First-principles data

1. BiNa₃O₄ [P2/c, no. 13]: DFT (r2SCAN) V/N 13.0 A^3/atom; vs lab value: volume 13.08 Å³/atom (diffraction)
2. PtS (platinum(II) sulfide) [P4₂/mmc, no. 131]: DFT (r2SCAN) V/N 18.7 A^3/atom; vs lab value: volume 18.36 Å³/atom (diffraction)
3. MgRb₂Br₂Cl₂ [I4/mmm, no. 139]: r2SCAN+rVV10 V/N 29.9 A^3/atom
4. Ca₂Ba₂CTe₂ [I4/mmm, no. 139]: r2SCAN+rVV10 V/N 31.9 A^3/atom
5. Zr5Sb4 [P63/mcm]: DFT (r2SCAN) V/N 22.2 A^3/atom
6. CdCl2-type CdBr2 [R-3m], at 4 GPa: PET-OMAD-S+D3(BJ) (machine-learned potential) V/N 24.1 A^3/atom
7. IrPdF₈ [P42₁2, no. 90]: DFT (PBE) V/N 21.1 A^3/atom
8. TlCdI₃ (thallium cadmium triiodide) [Cc, no. 9]: DFT (r2SCAN) V/N 42.2 A^3/atom
9. fluorite-type niobium dihydride: DFT (r2SCAN) V/N 7.8 A^3/atom; vs lab value: volume 7.92 Å³/atom (diffraction)
10. OsInCa₂O₆ [P2₁/c, no. 14]: DFT (r2SCAN) V/N 12.2 A^3/atom
11. ScAuGe [P63mc]: DFT (r2SCAN) V/N 18.7 A^3/atom; vs lab value: volume 18.34 Å³/atom (diffraction)
12. Cu₂SnS₃ (dicopper tin trisulfide) [Cm, no. 8], +2% [100] uniaxial strain: DFT (r2SCAN) V/N 20.2 A^3/atom; vs lab value: unstrained Cu2SnS3 (Cc): volume 20.06 Å³/atom (293 K, diffraction)
13. BiScPo₃ [C2/m, no. 12]: r2SCAN+rVV10 V/N 34.9 A^3/atom
14. beta-cristobalite SiO2 [I-42d]: revPBE+D3(BJ) V/N 14.1 A^3/atom; vs lab value: SiO2 (P3221): volume 12.56 Å³/atom (diffraction)
15. FePbO₃ [R3, no. 146]: DFT (r2SCAN) V/N 12.2 A^3/atom
16. KRbO [Pnma, no. 62]: DFT (r2SCAN) V/N 21.3 A^3/atom
17. IrRu [P-3m1, no. 164]: DFT (PBE) V/N 14.1 A^3/atom
18. Mg₃SiSe₄I₂ [Pnma, no. 62]: DFT (r2SCAN) V/N 26.4 A^3/atom
19. RuPo₂ [F-43m, no. 216]: r2SCAN+rVV10 V/N 27.0 A^3/atom
20. rock-salt hafnium nitride, ε_biax = -1.2% in the (110) plane: PET-MAD-S 1.6 (machine-learned potential) V/N 11.4 A^3/atom; vs lab value: unstrained HfN (Fm-3m): volume 11.53 Å³/atom (diffraction)
21. magnetite (Fe3O4) [Fd-3m]: DFT (r2SCAN) V/N 10.4 A^3/atom; vs lab value: volume 10.56 Å³/atom (diffraction)
22. ZrMg₂Li [Fm-3m, no. 225]: DFT (r2SCAN) V/N 21.5 A^3/atom
23. Mn2FeAsO8 [Immm]: r2SCAN+U V/N 9.5 A^3/atom
24. SrMgBiSb [P4/nmm]: r2SCAN+rVV10 V/N 30.8 A^3/atom
25. MoSi2-type PdTi₂ [I4/mmm, no. 139]: DFT-LDA V/N 15.1 A^3/atom; vs lab value: volume 16.00 Å³/atom (diffraction)
26. LiSr [Pm-3m, no. 221]: DFT (PBEsol) V/N 36.6 A^3/atom
27. BaBiF6 [Cmme]: DFT (r2SCAN) V/N 16.1 A^3/atom
28. Al₅CuRuW [P4/mmm, no. 123]: DFT (PBE) V/N 14.4 A^3/atom
29. zinc-blende aluminum nitride: TPSS V/N 10.6 A^3/atom; vs lab value: AlN (P63mc): volume 10.43 Å³/atom (diffraction)
30. SrSc2S4 [Pnma]: DFT (r2SCAN) V/N 21.7 A^3/atom; vs lab value: volume 21.44 Å³/atom (diffraction)
31. GaYLi [Immm, no. 71]: DFT (PBE) V/N 21.3 A^3/atom
32. white tin (tin), at 2 GPa: LDA+SOC V/N 25.6 A^3/atom; vs lab value: Sn (I41/amd) at ambient pressure: volume 27.06 Å³/atom (298 K, diffraction)